Ti₂VZn₂ [C2/m] by r2SCAN → energy above the convex hull 70 meV atom⁻¹, atomisation energy per atom 3.54 eV atom⁻¹, N(E_F) 0.69 per eV per atom, band value of the electronic specific heat coefficient 8.15 mJ/(mol K²), ρ 6.08 g/cm³
As₄Hf₂ScY [P2/m] by r2SCAN → energy above the convex hull 26 meV atom⁻¹, atomisation energy per atom 5.45 eV atom⁻¹, N(E_F) 0.40 per eV per atom, band value of the electronic specific heat coefficient 7.52 mJ/(mol K²), ρ 7.82 g/cm³, ΔE_f with SOC -1.406 eV atom⁻¹
GeIn₇O₈Pt [F-43m] by r2SCAN → energy above the convex hull 27 meV atom⁻¹, atomisation energy per atom 4.42 eV atom⁻¹, N(E_F) 0.19 per eV per atom, band value of the electronic specific heat coefficient 7.7 mJ/(mol K²), ρ 7.47 g/cm³, ΔE_f with SOC -1.529 eV atom⁻¹
Ga₃Ni₁₂W [P4/mmm] by r2SCAN → energy above the convex hull 0.0 meV atom⁻¹, atomisation energy per atom 4.76 eV atom⁻¹, N(E_F) 0.35 per eV per atom, band value of the electronic specific heat coefficient 13.3 mJ/(mol K²), ρ 10.17 g/cm³, ΔE_f with SOC -0.235 eV atom⁻¹
Sr2Ca2In2N [I41/amd] by r2SCAN → energy above the convex hull 10 meV atom⁻¹, atomisation energy per atom 3.19 eV atom⁻¹, N(E_F) 0.31 per eV per atom, band value of the electronic specific heat coefficient 5.18 mJ/(mol K²), ρ 4.30 g/cm³
Br₉Cs₃Cu₂Mn [P-3m1] by r²SCAN+U+rVV10 → energy above the convex hull 32 meV atom⁻¹, N(E_F) 0.19 per eV per atom, band value of the electronic specific heat coefficient 6.6 mJ/(mol K²), ρ 5.02 g/cm³
As₂BaCr₂ [I4/mmm] by r2SCAN → energy above the convex hull 0.0 meV atom⁻¹, atomisation energy per atom 3.69 eV atom⁻¹, N(E_F) 0.56 per eV per atom, band value of the electronic specific heat coefficient 6.60 mJ/(mol K²), ρ 5.75 g/cm³ [experiment: Sommerfeld coefficient 19.3 mJ/(mol K²) (at a low temperature, by relaxation calorimetry, on a single crystal)]
FeMn₃Te₆ [R3] by r2SCAN → energy above the convex hull 72 meV atom⁻¹, atomisation energy per atom 3.12 eV atom⁻¹, N(E_F) 0.38 per eV per atom, band value of the electronic specific heat coefficient 9.1 mJ/(mol K²), ρ 6.29 g/cm³, ΔE_f with SOC -0.318 eV atom⁻¹
CaCuSn2 [Immm] by r2SCAN → energy above the convex hull 38 meV atom⁻¹, atomisation energy per atom 3.50 eV atom⁻¹, N(E_F) 0.29 per eV per atom, band value of the electronic specific heat coefficient 2.68 mJ/(mol K²), ρ 5.99 g/cm³, ΔE_f with SOC -0.378 eV atom⁻¹
Ba2LaGeSe5 [Cmc21] by r²SCAN+rVV10 → energy above the convex hull 39 meV atom⁻¹, atomisation energy per atom 4.74 eV atom⁻¹, N(E_F) 0.04 per eV per atom, band value of the electronic specific heat coefficient 0.99 mJ/(mol K²), ρ 5.30 g/cm³
AuBa₆P₂ [C2/m] by r²SCAN+rVV10 → energy above the convex hull 47 meV atom⁻¹, atomisation energy per atom 3.53 eV atom⁻¹, N(E_F) 0.45 per eV per atom, band value of the electronic specific heat coefficient 9.45 mJ/(mol K²), ρ 4.15 g/cm³, ΔE_f with SOC -0.834 eV atom⁻¹
AgLa₄Ni₂ [Cmcm] by r2SCAN → energy above the convex hull 70 meV atom⁻¹, atomisation energy per atom 4.16 eV atom⁻¹, N(E_F) 0.80 per eV per atom, band value of the electronic specific heat coefficient 13.16 mJ/(mol K²), ρ 6.57 g/cm³
Hf₅Sn₂ [Cmcm] by r2SCAN → energy above the convex hull 39 meV atom⁻¹, atomisation energy per atom 5.77 eV atom⁻¹, N(E_F) 0.55 per eV per atom, band value of the electronic specific heat coefficient 9.10 mJ/(mol K²), ρ 11.96 g/cm³, ΔE_f with SOC -0.293 eV atom⁻¹
Fe₄Ni₇Pt [P-1] by r2SCAN → energy above the convex hull 75 meV atom⁻¹, atomisation energy per atom 4.84 eV atom⁻¹, N(E_F) 0.73 per eV per atom, band value of the electronic specific heat coefficient 20.8 mJ/(mol K²), ρ 10 g/cm³, ΔE_f with SOC -0.093 eV atom⁻¹
CaIn2As [Amm2] by r²SCAN+rVV10 → energy above the convex hull 113 meV atom⁻¹, atomisation energy per atom 3.24 eV atom⁻¹, N(E_F) 0.35 per eV per atom, band value of the electronic specific heat coefficient 3.28 mJ/(mol K²), ρ 5.56 g/cm³
LaO₆RuSc [P312] by r2SCAN → energy above the convex hull 78 meV atom⁻¹, atomisation energy per atom 5.99 eV atom⁻¹, N(E_F) 0.42 per eV per atom, band value of the electronic specific heat coefficient 9.00 mJ/(mol K²), ρ 5.12 g/cm³
Th2IrBr2 [R-3m] by r²SCAN+rVV10 → energy above the convex hull 0.0 meV atom⁻¹, atomisation energy per atom 6.16 eV atom⁻¹, N(E_F) 0.54 per eV per atom, band value of the electronic specific heat coefficient 6.40 mJ/(mol K²), ρ 8.93 g/cm³, ΔE_f with SOC -1.496 eV atom⁻¹
Cu3Au-type InNi₃ by r2SCAN → energy above the convex hull 71 meV atom⁻¹, atomisation energy per atom 4.13 eV atom⁻¹, N(E_F) 0.67 per eV per atom, band value of the electronic specific heat coefficient 6.32 mJ/(mol K²), ρ 9.55 g/cm³ [experiment: InNi3 (P63/mmc): Sommerfeld coefficient 51.6 mJ/(mol K²) (with the phonons' share taken from Ni₃Sn, at a low temperature, from the heat capacity, on a sintered polycrystal)]
Li₁₂Mg₃Si₄ [I-43d] by r2SCAN → energy above the convex hull 18 meV atom⁻¹, atomisation energy per atom 2.49 eV atom⁻¹, N(E_F) 0.08 per eV per atom, band value of the electronic specific heat coefficient 3.8 mJ/(mol K²), ρ 1.47 g/cm³
SbTl [C2/m] by r²SCAN+rVV10 → energy above the convex hull 31 meV atom⁻¹, atomisation energy per atom 2.57 eV atom⁻¹, N(E_F) 0.30 per eV per atom, band value of the electronic specific heat coefficient 1.40 mJ/(mol K²), ρ 8.60 g/cm³, ΔE_f with SOC 0.037 eV atom⁻¹
Al₁₁SiZr₄ [Pmmm] by r2SCAN → energy above the convex hull 20 meV atom⁻¹, atomisation energy per atom 4.69 eV atom⁻¹, N(E_F) 0.29 per eV per atom, band value of the electronic specific heat coefficient 10.9 mJ/(mol K²), ρ 4.21 g/cm³
Cu₄SrZn₈ [I4/mmm] by r2SCAN → energy above the convex hull 50 meV atom⁻¹, atomisation energy per atom 2.38 eV atom⁻¹, N(E_F) 0.40 per eV per atom, band value of the electronic specific heat coefficient 12.2 mJ/(mol K²), ρ 7.42 g/cm³
AgSeTl [P-6m2] by r²SCAN+rVV10 → energy above the convex hull 29 meV atom⁻¹, atomisation energy per atom 3.02 eV atom⁻¹, N(E_F) 0.016 per eV per atom, band value of the electronic specific heat coefficient 0.12 mJ/(mol K²), ρ 8.40 g/cm³, ΔE_f with SOC -0.231 eV atom⁻¹ [experiment: AgSeTl (TiNiSi type, Pnma): density 8.93 g/cm³ (X-ray diffraction); AgSeTl (phase not stated): formation enthalpy -74.3 kJ/mol, or -0.257 eV/atom (298 K, EMF)]
MgPbRa [P4/nmm] by r2SCAN → energy above the convex hull 0.0 meV atom⁻¹, atomisation energy per atom 2.55 eV atom⁻¹, N(E_F) 0.08 per eV per atom, band value of the electronic specific heat coefficient 0.60 mJ/(mol K²), ρ 7.00 g/cm³, ΔE_f with SOC -0.576 eV atom⁻¹
Br₆CrRb₂Sn [I4/mmm] by r²SCAN+U+rVV10 → energy above the convex hull 54 meV atom⁻¹, N(E_F) 0.14 per eV per atom, band value of the electronic specific heat coefficient 3.4 mJ/(mol K²), ρ 4.10 g/cm³, ΔE_f with SOC -1.309 eV atom⁻¹
Au₂BiCa₂Sb [Pm] by r²SCAN+rVV10 → energy above the convex hull 9 meV atom⁻¹, atomisation energy per atom 3.74 eV atom⁻¹, N(E_F) 0.04 per eV per atom, band value of the electronic specific heat coefficient 0.48 mJ/(mol K²), ρ 8.51 g/cm³, ΔE_f with SOC -0.840 eV atom⁻¹
Ba₂InPt [Amm2] by r2SCAN → energy above the convex hull 90 meV atom⁻¹, atomisation energy per atom 3.69 eV atom⁻¹, N(E_F) 0.87 per eV per atom, band value of the electronic specific heat coefficient 8.20 mJ/(mol K²), ρ 6.88 g/cm³, ΔE_f with SOC -0.627 eV atom⁻¹
Ir₂Mg₂Si₃ [C2/m] by r2SCAN → energy above the convex hull 66 meV atom⁻¹, atomisation energy per atom 5.11 eV atom⁻¹, N(E_F) 0.24 per eV per atom, band value of the electronic specific heat coefficient 3.92 mJ/(mol K²), ρ 7.89 g/cm³, ΔE_f with SOC -0.570 eV atom⁻¹
GaSbTi₄ [P4/mcc] by r2SCAN → energy above the convex hull 192 meV atom⁻¹, atomisation energy per atom 4.35 eV atom⁻¹, N(E_F) 0.55 per eV per atom, band value of the electronic specific heat coefficient 7.80 mJ/(mol K²), ρ 5.91 g/cm³, ΔE_f with SOC -0.334 eV atom⁻¹
FeGa₅Y [P4/mmm] by r2SCAN → energy above the convex hull 8 meV atom⁻¹, atomisation energy per atom 3.66 eV atom⁻¹, N(E_F) 0.25 per eV per atom, band value of the electronic specific heat coefficient 4.06 mJ/(mol K²), ρ 6.71 g/cm³
CdCeCo [Cmcm] by r2SCAN → energy above the convex hull 72 meV atom⁻¹, atomisation energy per atom 3.43 eV atom⁻¹, N(E_F) 0.60 per eV per atom, band value of the electronic specific heat coefficient 4.26 mJ/(mol K²), ρ 8.69 g/cm³
LaORuSb [P4/nmm] by r2SCAN → energy above the convex hull 21 meV atom⁻¹, atomisation energy per atom 5.79 eV atom⁻¹, N(E_F) 0.29 per eV per atom, band value of the electronic specific heat coefficient 2.72 mJ/(mol K²), ρ 7.76 g/cm³, ΔE_f with SOC -1.889 eV atom⁻¹